{"compound": "LiLa2BiI6", "space_group": "Cm", "method": "r2SCAN+D4", "density ρ [g/cm3]": 5.25, "energy above the convex hull of competing phases [meV atom⁻¹]": 45}
{"compound": "rock-salt PbSe", "system": "2 GPa", "method": "PBEsol", "aggregate compressional wave velocity VP [km/s]": 3.479, "S-wave velocity of the polycrystalline material [km/s]": 1.917, "Debye temperature derived from elastic moduli [K]": 210.9, "observed": "PbSe (Fm-3m) at ambient pressure: transverse speed of sound 1750 m/s (300 K, ultrasonic pulse-echo), Debye temperature 156 K (0 K); PbSe (NaCl type, Fm-3m) at ambient pressure: longitudinal speed of sound 3220 m/s"}
{"compound": "SrRhHgH", "space_group": "P-6m2", "method": "PBEsol", "fully quasi-harmonic average linear thermal expansivity at 300 K using the PBEsol functional [ppm/°C]": 12.0, "fraction of the positive thermal expansion canceled by negative-Grüneisen modes at 300 K (PBEsol) [%]": 7}
{"compound": "BeP2O4F4", "space_group": "#122", "method": "r2SCAN", "volume per atom [Å³ per atom]": 15}
{"compound": "LiLa3", "space_group": "Pm-3m", "method": "PBE", "remark": "doubtful: the cell and its end members may not have kept one structure", "mixing energy relative to La and Li in the Fm-3m structure [meV atom⁻¹]": 130.1}
{"compound": "BaSrPb", "space_group": "#62", "method": "HSE06 with spin-orbit coupling", "minimum direct gap minus fundamental gap from HSE06 with spin-orbit coupling [eV]": 0.00, "Eg(HSE06) − Eg(HSE06+SOC) [eV]": 0.14}
{"compound": "SbSeS", "space_group": "R3m", "method": "PBEsol", "magnetic moment [μ_B/atom]": 0.0}
{"compound": "hcp La", "space_group": "P63/mmc", "method": "r2SCAN", "volume per atom [Å³ per atom]": 38, "observed": "La (Fm-3m): volume 37.03 Å³/atom (diffraction)"}
{"compound": "wurtzite BP", "system": "ε_biax = +2.4% in the (11-20) plane, all other strains zero", "method": "LDA", "theoretical bandgap energy [eV]": 1.1, "observed": "unstrained BP (adamantine, F-43m): band gap 2.0 eV (300 K)"}
{"compound": "GaP", "system": "8 GPa", "method": "PBEsol", "hole effective mass (harmonic mean over directions) [m_e]": 0.228, "Hill shear modulus [GPa]": 55.39, "Hill-averaged Young's modulus [GPa]": 143.8, "C11 [GPa]": 168.0, "C12 [GPa]": 94.05, "observed": "GaP (F-43m) at ambient pressure: shear modulus 56.5 GPa, Young's modulus 140 GPa; GaP (cubic ZnS structure, F-43m) at ambient pressure: C11 141.2 GPa; GaP (sphalerite, F-43m) at ambient pressure: hole mass 0.67 m_e; GaP (zincblende, F-43m): C12 62.53 GPa (single crystal, 300 K, n-type, 1-8e16 cm-3)"}
{"compound": "Ca2Mg2Cd", "space_group": "#139", "system": "wavelength: 532, thickness: 10", "method": "PBEsol, from the optical spectrum", "free-carrier plasma energy [eV]": 5.37}
{"compound": "HfHg", "space_group": "#221", "method": "r2SCAN", "density ρ [g/cm3]": 15.16, "energy above the convex hull of competing phases [meV atom⁻¹]": 86, "E_coh per atom [eV atom⁻¹]": 3.45, "Fermi-level density of states [per eV per atom]": 0.12}